Calculated properties

formula & symmetry & experiment & theory & result \\
\hline
MgF2 & I41/amd & MgF2 (rutile, P42/mnm): highest zone-centre phonon = 511.2 cm⁻¹ (single crystal, 300 K, Raman spectroscopy) & DFT (r2SCAN) & pressure derivative of the highest zone-centre vibrational frequency 11.06 cm⁻¹ per GPa; −∂ln ω/∂ln V of the highest-frequency phonon at Γ 1.57; pressure shift rate dν/dP of the highest-wavenumber Raman band 11.06 cm⁻¹ per GPa; minimum Grüneisen parameter of zone-center modes above 50 cm⁻¹ 0.06; bulk modulus under hydrostatic pressure 75 GPa; maximum zone-center phonon frequency without the nonanalytic correction 531 1/cm \\
hexagonal KPZn & P6$_3$/mmc & - & DFT (r2SCAN) & pressure derivative of the highest zone-centre vibrational frequency 9.82 cm⁻¹ per GPa; −∂ln ω/∂ln V of the highest-frequency phonon at Γ 1.13; Raman pressure coefficient ∂ω/∂p (highest-frequency Raman line) 9.82 cm⁻¹ per GPa; minimum Grüneisen parameter of zone-center modes above 50 cm⁻¹ 0.52; bulk modulus under hydrostatic pressure 37 GPa; maximum zone-center phonon frequency without the nonanalytic correction 323 1/cm \\
hexagonal BaBiPd & P-6m2 & - & DFT (r2SCAN) & pressure derivative of the highest zone-centre vibrational frequency 4.59 cm⁻¹ per GPa; −∂ln ω/∂ln V of the highest-frequency phonon at Γ 1.35; Raman pressure coefficient ∂ω/∂p (highest-frequency Raman line) 4.59 cm⁻¹ per GPa; minimum Grüneisen parameter of zone-center modes above 50 cm⁻¹ 1.35; bulk modulus under hydrostatic pressure 45 GPa; maximum zone-center phonon frequency without the nonanalytic correction 154 1/cm \\
hexagonal Fe$_3$Li$_2$Ni$_9$P$_3$Si$_4$ & P-6 & - & DFT (r2SCAN) & pressure derivative of the highest zone-centre vibrational frequency 5.11 cm⁻¹ per GPa; −∂ln ω/∂ln V of the highest-frequency phonon at Γ 1.83; Raman pressure coefficient ∂ω/∂p (highest-frequency Raman line) 5.11 cm⁻¹ per GPa; minimum Grüneisen parameter of zone-center modes above 50 cm⁻¹ 1.09; bulk modulus under hydrostatic pressure 156 GPa; maximum zone-center phonon frequency without the nonanalytic correction 436 1/cm \\